First-principles data

- LaLu3Te6 (space group C2/m): HSE06 hybrid DFT calculated direct gap Eg^dir 2.09 eV, mass per unit volume 6.59 g cm⁻³, formation energy with respect to competing phases -1 meV atom⁻¹
- cubic Dy2O3, r²SCAN-relaxed geometry: B3LYP (remark: 4f levels left out) calculated direct gap Eg^dir 5.93 eV [lab value: band gap = 4.9 eV]
- NbNiO6Sr2 (space group I4/m): HSE06 hybrid DFT calculated direct gap Eg^dir 1.20 eV
- LiCaVO4 (space group Cmcm): HSE06 hybrid DFT calculated direct gap Eg^dir 5.31 eV, calculated energy gap including spin-orbit interaction 5.24 eV
- CH5NaO6P2 (space group P2_1/c): r2SCAN+rVV10 calculated direct gap Eg^dir 6.55 eV
- CdO3Zn2 (space group Cmc2_1): HSE06 hybrid DFT calculated direct gap Eg^dir 1.86 eV
- As3K4 (space group Cmcm): HSE06 hybrid DFT calculated direct gap Eg^dir 0.63 eV
- B-O5Ta2 (space group C2/c): r2SCANh calculated direct gap Eg^dir 4.73 eV, calculated energy gap including spin-orbit interaction 4.51 eV, mass per unit volume 8.81 g cm⁻³, formation energy with respect to competing phases -125 meV atom⁻¹ [lab value: O5Ta2 (Amm2): band gap = 4.0 eV (powder, diffuse reflectance); O5Ta2 (phase not stated): band gap = 4.2 eV (300 K); O5Ta2 (α, orthorhombic (low)): density = 8.3 g/cm³]
- K2NpO12W3 (space group R-3m): r2SCAN meta-GGA calculated direct gap Eg^dir 0.93 eV, calculated energy gap including spin-orbit interaction 0.66 eV
- I6InSrTl2 (space group R3): HSE06 hybrid DFT calculated direct gap Eg^dir 0.75 eV, calculated energy gap including spin-orbit interaction 0.58 eV
- ZnBe2S3 (space group C2): r2SCAN+rVV10 calculated direct gap Eg^dir 3.67 eV
- MgSb4Se7 (space group P-3m1): HSE06 hybrid DFT calculated direct gap Eg^dir 0.51 eV, calculated energy gap including spin-orbit interaction 0.37 eV, calculated lowest direct bandgap including spin-orbit interaction 0.37 eV
- BeMgO2 (space group Pna2_1): HSE06 hybrid DFT calculated direct gap Eg^dir 6.55 eV, calculated energy gap including spin-orbit interaction 6.55 eV
- Bi3Te6Y (space group P2_1/m): HSE06 hybrid DFT calculated direct gap Eg^dir 1.07 eV, calculated energy gap including spin-orbit interaction 0.12 eV, calculated lowest direct bandgap including spin-orbit interaction 0.35 eV
- Cs3F9Na2V (space group C2/m): HSE06 hybrid DFT calculated direct gap Eg^dir 3.37 eV
- CaBi4O9 (space group Cmc21): HSE06 hybrid DFT calculated direct gap Eg^dir 1.17 eV, calculated energy gap including spin-orbit interaction 1.11 eV
- CeCl4Cs (space group Cmcm): HSE06 hybrid DFT calculated direct gap Eg^dir 4.76 eV
- BiSc2Se5 (space group P-1): r2SCAN+rVV10 calculated direct gap Eg^dir 1.42 eV
- Li2CrO4·2H2O (space group P2_12_12_1): HSE06 hybrid DFT calculated direct gap Eg^dir 4.53 eV, calculated energy gap including spin-orbit interaction 4.52 eV
- C7H10N6O8 (space group C2/c): HSE06 hybrid DFT calculated direct gap Eg^dir 4.99 eV, calculated energy gap including spin-orbit interaction 4.97 eV
- Rb2SrPbBr6 (space group P21/c): r2SCAN+rVV10 calculated direct gap Eg^dir 4.36 eV, calculated energy gap including spin-orbit interaction 3.44 eV
- YInSe3 (space group R3m): HSE06 hybrid DFT calculated direct gap Eg^dir 1.49 eV, calculated energy gap including spin-orbit interaction 1.34 eV, calculated lowest direct bandgap including spin-orbit interaction 1.34 eV
- LiUNbO6 (space group P21/c): HSE06 hybrid DFT calculated direct gap Eg^dir 3.87 eV, calculated energy gap including spin-orbit interaction 3.52 eV, calculated lowest direct bandgap including spin-orbit interaction 3.52 eV
- O3Rb3Sc (space group C2/m): r2SCAN meta-GGA calculated direct gap Eg^dir 3.13 eV
- Np2Rb3S6U (space group C2/m): HSE06 hybrid DFT calculated direct gap Eg^dir 0.78 eV
- Br2ClK3 (space group P-3m1): r2SCAN+rVV10 calculated direct gap Eg^dir 5.13 eV
- LiSe2Tb (space group R-3m): HSE06 hybrid DFT (remark: 4f levels left out) calculated direct gap Eg^dir 3.52 eV
- Br4InNp (space group C2/c): HSE06 hybrid DFT calculated direct gap Eg^dir 3.30 eV
- La3MnS6 (space group Cmc2_1): HSE06 hybrid DFT calculated direct gap Eg^dir 0.66 eV
- AlGeSe (space group R-3m): HSE06 hybrid DFT calculated direct gap Eg^dir 1.45 eV, calculated energy gap including spin-orbit interaction 1.27 eV
- CaF6Ru (space group C2/m): HSE06 hybrid DFT calculated direct gap Eg^dir 2.65 eV
- Fr2CoSiO4 (space group Cmc21): HSE06 hybrid DFT calculated direct gap Eg^dir 3.86 eV, calculated energy gap including spin-orbit interaction 3.86 eV